Computed values

| Formula | Symmetry | Case | Method | Remark | Result | measured |
|---|---|---|---|---|---|---|
| ScRh2Cu5Zn2 | P4/mmm, #123 | - | r²SCAN | - | net moment 0.0 μB/atom | - |
| DyReB3 | P2_1/m, #11 | - | GGA-PBE | - | energy of formation -0.5 eV/atom | - |
| LiBGeO4 | I-4, #82 | - | PET-OMat-S (machine-learned potential) | - | lowest optical phonon at the zone centre (negative if imaginary) 222.7 cm⁻¹; mean lattice thermal conductivity at 300 K 17.31 W/(m K); lattice thermal conductivity across the c axis at 300 K 17.03 W/(m K); lattice thermal conductivity along the c axis at 300 K 17.86 W/(m K); mean lattice thermal conductivity at 300 K with a single isotope of each element 17.99 W/(m K) | - |
| α-trisilicon tetranitride | - | -2.4% (10-10) biaxial strain | GFN1-xTB (tight binding) | - | calculated smallest direct gap 4.611 eV | unstrained Si3N4 (P31c): optical gap 5.6 eV (powder, diffuse reflectance edge) |
| Na3Mn2FeSb3 | Cmme, #67 | - | r²SCAN | - | density 4.58 g/cm³; cohesive energy 2.84 eV/atom | - |
| ZrTa2C3 | Immm, #71 | - | PET-OMAD-S (machine-learned potential) | - | bulk modulus 277 GPa | - |
| Li2Ni2TiO5 | P-1, #2 | - | r2SCAN+U | - | energy of formation -2.2 eV/atom | - |
| half-Heusler LuPtSb | - | - | LDA | doubtful: so small a gap may close between the k-points | calculated band gap 0.1 eV | - |
| rock-salt HfN | Fm-3m | +3% biaxial strain in the (001) plane | GGA-PBE | - | lowest optical phonon at the zone centre (negative if imaginary) 403.1 cm⁻¹ | - |
| LaAuO2 | R-3m, #166 | - | r²SCAN | - | energy of formation -2.4 eV/atom | - |
| BaNi2AsSb | I4mm | +4.5% uniaxial strain along [001] | GGA-PBEsol | - | calculated band gap 0.0 eV | - |
| ordered Cd0.25Hg0.75S | P-43m, #215 | - | LDA | - | energy of mixing from HgS and CdS in the F-43m structure 2.976 meV/atom | - |
| indium(III) phosphide | - | - | PBE+D3(BJ) | - | calculated band gap 0.6 eV | band gap 1.35 eV (300 K) |
| NaNdTi2O6 | Cmcm, #63 | - | r²SCAN | - | density 5.26 g/cm³; energy above competing phases -7 meV/atom | - |
| K2OsO2Cl4 | I4/mmm, #139 | - | GGA-PBE | - | volume 26 Å³/atom | volume 23.76 Å³/atom (diffraction) |
| LiCaWF8 | I-4, #82 | - | r2SCAN+U | the magnetic order is undecided | largest atomic moment 0.50 μB; magnetisation 0.09 T; lead of parallel spins over the best other order 0.0 meV per magnetic atom | - |